Computed values

Zr₂N₂Po [P6₃/mmc] was studied in Boltzmann equation in r2SCAN, where its wave-like tunneling fraction of the lattice thermal conductivity at 300 K from the Boltzmann transport equation with r2SCAN equals 0.60 % and its mean fractional phonon linewidth at T = 300 K from r²SCAN Boltzmann transport calculations equals 1.16 %. MgAl₂GeN₄ [Pmn2₁] was studied in Boltzmann equation in r2SCAN, where its wave-like tunneling fraction of the lattice thermal conductivity at 300 K from the Boltzmann transport equation with r2SCAN equals 0.26 %, its lattice thermal conductivity anisotropy ratio κ_max/κ_min at 300 K (BTE, r2SCAN) equals 1.07, its lowest principal lattice thermal conductivity at 300 K from the phonon Boltzmann equation with r2SCAN force constants equals 84.68 W m⁻¹ K⁻¹, its mean fractional phonon linewidth at T = 300 K from r²SCAN Boltzmann transport calculations equals 0.30 % and its directionally averaged lattice contribution to the thermal conductivity at 300 K (DFT, r2SCAN) equals 88.53 W m⁻¹ K⁻¹. Within Boltzmann equation in r2SCAN, Th₃WN₆ [Cmc2₁] is found to have a wave-like tunneling fraction of the lattice thermal conductivity at 300 K from the Boltzmann transport equation with r2SCAN of 4.76 %, a lattice thermal conductivity anisotropy ratio κ_max/κ_min at 300 K (BTE, r2SCAN) of 1.71, a lowest principal lattice thermal conductivity at 300 K from the phonon Boltzmann equation with r2SCAN force constants of 3.85 W m⁻¹ K⁻¹, a mean fractional phonon linewidth at T = 300 K from r²SCAN Boltzmann transport calculations of 1.53 %, a r2SCAN BTE lattice thermal conductivity at 300 K, averaged over x, y and z of 5.20 W m⁻¹ K⁻¹ and a r²SCAN κl,avg at T = 300 K and grain size d = 20 nm of 1.79 W m⁻¹ K⁻¹. GeSi₃O₈ [P3₂21] was studied in Boltzmann equation in r2SCAN, where its wave-like tunneling fraction of the lattice thermal conductivity at 300 K from the Boltzmann transport equation with r2SCAN equals 12.00 %, its mean fractional phonon linewidth at T = 300 K from r²SCAN Boltzmann transport calculations equals 1.70 %, its r2SCAN BTE lattice thermal conductivity at 300 K, averaged over x, y and z equals 5.09 W m⁻¹ K⁻¹ and its r²SCAN κl,avg at T = 300 K and grain size d = 20 nm equals 2.23 W m⁻¹ K⁻¹. NaNb₃O₈ [P2₁/c] was studied in Boltzmann equation in r2SCAN, where its wave-like tunneling fraction of the lattice thermal conductivity at 300 K from the Boltzmann transport equation with r2SCAN equals 21.61 %, its ratio of the largest to the smallest principal lattice thermal conductivity at 300 K calculated with r2SCAN equals 1.82, its r2SCAN phonon thermal conductivity κph in the direction of poorest heat conduction at 300 K equals 2.30 W m⁻¹ K⁻¹, its mode-averaged phonon linewidth normalized by frequency at 300 K with the r2SCAN meta-GGA equals 2.4 % and its r2SCAN BTE lattice thermal conductivity at 300 K, averaged over x, y and z equals 3.08 W m⁻¹ K⁻¹. Within Boltzmann equation in r2SCAN, KNaCaSiS₄ [I2₁2₁2₁] is found to have a wave-like tunneling fraction of the lattice thermal conductivity at 300 K from the Boltzmann transport equation with r2SCAN of 15.94 %, a lattice thermal conductivity anisotropy ratio κ_max/κ_min at 300 K (BTE, r2SCAN) of 1.19, a lowest principal lattice thermal conductivity at 300 K from the phonon Boltzmann equation with r2SCAN force constants of 1.35 W m⁻¹ K⁻¹, a mean fractional phonon linewidth at T = 300 K from r²SCAN Boltzmann transport calculations of 2.23 % and a directionally averaged lattice contribution to the thermal conductivity at 300 K (DFT, r2SCAN) of 1.48 W m⁻¹ K⁻¹. anhydrite III (CaSO₄) [P6₂22] was studied in Boltzmann equation in r2SCAN+rVV10, where its wave-like tunneling fraction of the lattice thermal conductivity at 300 K from the Boltzmann transport equation with r2SCAN equals 15.23 %, its lattice thermal conductivity anisotropy ratio κ_max/κ_min at 300 K (BTE, r2SCAN) equals 1.64, its lowest principal lattice thermal conductivity at 300 K from the phonon Boltzmann equation with r2SCAN force constants equals 2.37 W m⁻¹ K⁻¹, its mean fractional phonon linewidth at T = 300 K from r²SCAN Boltzmann transport calculations equals 3.01 % and its direction-averaged lattice thermal conductivity κL at 300 K from dispersion-corrected r2SCAN equals 2.87 W m⁻¹ K⁻¹. Measurements on CaSO4 (anhydrite, Cmcm) find a thermal conductivity of 4.77 W/(m K) (298 K). NaZn₂InTe₄ [I4̄2m] was studied in Boltzmann equation in r2SCAN, where its wave-like tunneling fraction of the lattice thermal conductivity at 300 K from the Boltzmann transport equation with r2SCAN equals 3.70 %, its lattice thermal conductivity anisotropy ratio κ_max/κ_min at 300 K (BTE, r2SCAN) equals 1.19, its lowest principal lattice thermal conductivity at 300 K from the phonon Boltzmann equation with r2SCAN force constants equals 1.86 W m⁻¹ K⁻¹, its mean fractional phonon linewidth at T = 300 K from r²SCAN Boltzmann transport calculations equals 1.93 % and its directionally averaged lattice contribution to the thermal conductivity at 300 K (DFT, r2SCAN) equals 2.09 W m⁻¹ K⁻¹. Sc₂SiO₅ [P2₁/c] was studied in Boltzmann equation in r2SCAN, where its wave-like tunneling fraction of the lattice thermal conductivity at 300 K from the Boltzmann transport equation with r2SCAN equals 14.61 %, its lattice thermal conductivity anisotropy ratio κ_max/κ_min at 300 K (BTE, r2SCAN) equals 1.73, its lowest principal lattice thermal conductivity at 300 K from the phonon Boltzmann equation with r2SCAN force constants equals 4.21 W m⁻¹ K⁻¹, its mean fractional phonon linewidth at T = 300 K from r²SCAN Boltzmann transport calculations equals 2.25 % and its directionally averaged lattice contribution to the thermal conductivity at 300 K (DFT, r2SCAN) equals 5.51 W m⁻¹ K⁻¹. In experiments on Sc2SiO5 (C2/c), the thermal conductivity is 2.41 W/(m K) (polycrystal, 295 K, hot disk). Within Boltzmann equation in r2SCAN+rVV10, Cd₄TeS₃ [Pmn2₁] is found to have a wave-like tunneling fraction of the lattice thermal conductivity at 300 K from the Boltzmann transport equation with r2SCAN of 2.86 %, a lattice thermal conductivity anisotropy ratio κ_max/κ_min at 300 K (BTE, r2SCAN) of 1.21, a lowest principal lattice thermal conductivity at 300 K from the phonon Boltzmann equation with r2SCAN force constants of 3.49 W m⁻¹ K⁻¹, a mean fractional phonon linewidth at T = 300 K from r²SCAN Boltzmann transport calculations of 1.44 % and a r2SCAN BTE lattice thermal conductivity at 300 K, averaged over x, y and z of 3.81 W m⁻¹ K⁻¹.